{"formula": "ScZrZn4", "sg": "F-43m", "xc": "r2SCAN", "magnetization [T]": 0.23, "electron spin polarisation at ε_F [%]": 40}
{"formula": "tetragonal Fe2NiSi", "sg": "I4/mmm, No. 139", "xc": "r2SCAN", "magnetization [T]": 1.34, "electron spin polarisation at ε_F [%]": -6, "measured": "Fe2NiSi (inverse Heusler, Hg2CuTi type, F-43m): saturation moment per atom = 1.025 μB (SQUID magnetometry)"}
{"formula": "orthorhombic Y2Mg2In", "sg": "Cmmm, No. 65", "xc": "r2SCAN", "magnetization [T]": 0.14, "electron spin polarisation at ε_F [%]": 9}
{"formula": "monoclinic CrMn6Ga3", "sg": "P21/m, No. 11", "xc": "r2SCAN", "magnetization [T]": 0.90, "electron spin polarisation at ε_F [%]": -5}